First-principles data

- trigonal InGaAlP<sub>3</sub> (indium gallium aluminum phosphide) (P3m1): PET-OMat-S (machine-learned potential) elastic constant C44 35.76 GPa, Poisson's ratio (Hill average) 0.262, Vickers hardness (empirical estimate) 6.054 GPa, longitudinal speed of sound in a polycrystal 5.783 km/s, transverse speed of sound in a polycrystal 3.282 km/s, elastic Debye temperature 384.1 K
- B2 RuZr: PBE elastic constant C44 63.57 GPa, Poisson's ratio (Hill average) 0.309, longitudinal speed of sound in a polycrystal 5.622 km/s, transverse speed of sound in a polycrystal 2.953 km/s, elastic Debye temperature 379.0 K
- rutile SnO<sub>2</sub>: PBEsol elastic constant C44 88.87 GPa, Poisson's ratio (Hill average) 0.301 [lab value: C44 = 103.1 GPa (cassiterite (rutile structure), 298 K), Poisson's ratio = 0.291 (polycrystal, 293 K)]
- hexagonal TiWRuC (titanium tungsten ruthenium carbide) (P-6m2): PET-MAD-S 1.6 (machine-learned potential) elastic constant C44 64.60 GPa, Poisson's ratio (Hill average) 0.321, longitudinal speed of sound in a polycrystal 5.879 km/s, transverse speed of sound in a polycrystal 3.022 km/s, elastic Debye temperature 432.6 K
- cubic AuGa<sub>2</sub> intermetallic (Fm-3m): RPBE elastic constant C44 21.17 GPa, Poisson's ratio (Hill average) 0.379, longitudinal speed of sound in a polycrystal 2.994 km/s, transverse speed of sound in a polycrystal 1.323 km/s, elastic Debye temperature 162.1 K [lab value: Debye temperature = 192 K (calorimetric, specific heat at 1.4-4.2 K)]
- cubic ScSe (scandium selenide) (Fm-3m), with the lattice vectors of ScS: AM05 elastic constant C44 24.78 GPa, Poisson's ratio (Hill average) 0.326
- rhombohedral NaN<sub>3</sub>: PBEsol elastic constant C44 -0.98 GPa
- trigonal PdCuSnSb (palladium copper tin antimonide) (P3m1): PET-MAD-S 1.6 (machine-learned potential) elastic constant C44 40.42 GPa, Poisson's ratio (Hill average) 0.340, longitudinal speed of sound in a polycrystal 3.873 km/s, transverse speed of sound in a polycrystal 1.907 km/s, elastic Debye temperature 236.0 K
- trigonal TaTi<sub>2</sub>C<sub>2</sub>N (P-3m1): PET-OMAD-S (machine-learned potential) elastic constant C44 199.4 GPa, Poisson's ratio (Hill average) 0.235, longitudinal speed of sound in a polycrystal 7.558 km/s, transverse speed of sound in a polycrystal 4.446 km/s, elastic Debye temperature 679.7 K
- RbInSe2 (R-3m): PET-OMAD-S (machine-learned potential) elastic constant C44 19.90 GPa, Poisson's ratio (Hill average) 0.302, longitudinal speed of sound in a polycrystal 3.442 km/s, transverse speed of sound in a polycrystal 1.831 km/s, elastic Debye temperature 200.1 K
- tetragonal IrRhAl<sub>2</sub> intermetallic (P4/mmm): MACE-MPA-0 (machine-learned potential) elastic constant C44 125.3 GPa, Poisson's ratio (Hill average) 0.299, longitudinal speed of sound in a polycrystal 5.901 km/s, transverse speed of sound in a polycrystal 3.159 km/s, elastic Debye temperature 440.4 K
- trigonal GaAl<sub>6</sub>BAs<sub>8</sub> (P3m1): PBEsol elastic constant C44 32.53 GPa, highest zone-centre vibration of the computed cell 603.8 cm⁻¹
- tetragonal RuCuTi<sub>2</sub> intermetallic (P4/mmm): PET-OMAD-S (machine-learned potential) elastic constant C44 72.13 GPa, Poisson's ratio (Hill average) 0.321, longitudinal speed of sound in a polycrystal 5.679 km/s, transverse speed of sound in a polycrystal 2.917 km/s, elastic Debye temperature 402.8 K
- hexagonal La<sub>2</sub>O<sub>3</sub> (P-3m1), at 4 GPa: PET-OMAD-S (machine-learned potential) (remark: doubtful: it relaxed to a cell whose proportions differ from the given one's by over 8%) elastic constant C44 74.21 GPa, Poisson's ratio (Hill average) 0.253, longitudinal speed of sound in a polycrystal 6.621 km/s, transverse speed of sound in a polycrystal 3.805 km/s, elastic Debye temperature 507.0 K [lab value: La2O3 (P-3m1) at ambient pressure: Debye temperature = 433 K]
- rhombohedral Nb<sub>2</sub>Zr<sub>2</sub>TiN<sub>5</sub> (niobium zirconium titanium nitride) (R-3m): MACE-MPA-0 (machine-learned potential) elastic constant C44 157.4 GPa, Poisson's ratio (Hill average) 0.329, longitudinal speed of sound in a polycrystal 7.718 km/s, transverse speed of sound in a polycrystal 3.899 km/s, elastic Debye temperature 582.0 K
- GaAl2P2Sb (P3m1): PET-OMat-S (machine-learned potential) elastic constant C44 32.22 GPa, Poisson's ratio (Hill average) 0.261, Vickers hardness (empirical estimate) 5.569 GPa, longitudinal speed of sound in a polycrystal 5.624 km/s, transverse speed of sound in a polycrystal 3.196 km/s, elastic Debye temperature 369.0 K
- CdHgZn2S2Se2 (P3m1), 1 + 1 superlattice: Stillinger-Weber (force field) elastic constant C44 29.37 GPa, Poisson's ratio (Hill average) 0.296, longitudinal speed of sound in a polycrystal 4.415 km/s, transverse speed of sound in a polycrystal 2.375 km/s, elastic Debye temperature 274.0 K
- hcp Y (P6<sub>3</sub>/mmc): PET-MAD-S 1.6 (machine-learned potential) elastic constant C44 21.92 GPa, Poisson's ratio (Hill average) 0.251, longitudinal speed of sound in a polycrystal 3.936 km/s, transverse speed of sound in a polycrystal 2.271 km/s, elastic Debye temperature 232.6 K [lab value: C44 = 24.31 GPa (hcp, single crystal, 300 K), Poisson's ratio = 0.27 (α), longitudinal speed of sound = 4.1 km/s (293 K), transverse speed of sound = 2.52 km/s, Debye temperature = 250 K (α, from elastic constants, sound velocity)]
- tetragonal TiCuAl<sub>2</sub> intermetallic (P4/mmm): PET-MAD-S 1.6 (machine-learned potential) elastic constant C44 113.1 GPa, Poisson's ratio (Hill average) 0.256, longitudinal speed of sound in a polycrystal 6.636 km/s, transverse speed of sound in a polycrystal 3.801 km/s, elastic Debye temperature 517.0 K
- NiCuAl2 (R3m): EAM (force field) (remark: doubtful: it relaxed to a cell whose proportions differ from the given one's by over 8%) elastic constant C44 30.77 GPa, Poisson's ratio (Hill average) 0.336, longitudinal speed of sound in a polycrystal 4.826 km/s, transverse speed of sound in a polycrystal 2.401 km/s, elastic Debye temperature 331.9 K
- tetragonal HfSiC<sub>2</sub> (P-4m2), +1% (001) biaxial strain: PBEsol elastic constant C44 26.10 GPa, energy relative to the unstrained cell 1.974 meV/atom, mean in-plane stress, positive in tension 2.519 GPa, Poisson's ratio (Hill average) 0.383, longitudinal speed of sound in a polycrystal 5.540 km/s, transverse speed of sound in a polycrystal 2.410 km/s
- tetragonal Cu<sub>2</sub>RhPt intermetallic (P4mm): PET-MAD-S 1.6 (machine-learned potential) elastic constant C44 111.8 GPa, Poisson's ratio (Hill average) 0.305, longitudinal speed of sound in a polycrystal 4.742 km/s, transverse speed of sound in a polycrystal 2.513 km/s, elastic Debye temperature 354.5 K
- ScYN2 (P4/nmm): PBEsol elastic constant C44 138.1 GPa, Poisson's ratio (Hill average) 0.197, longitudinal speed of sound in a polycrystal 8.393 km/s, transverse speed of sound in a polycrystal 5.154 km/s, elastic Debye temperature 723.1 K
- trigonal Pd<sub>2</sub>Cd<sub>3</sub> intermetallic (P-3m1): PET-OMAD-S (machine-learned potential) elastic constant C44 21.54 GPa, Poisson's ratio (Hill average) 0.385, longitudinal speed of sound in a polycrystal 3.743 km/s, transverse speed of sound in a polycrystal 1.616 km/s, elastic Debye temperature 203.1 K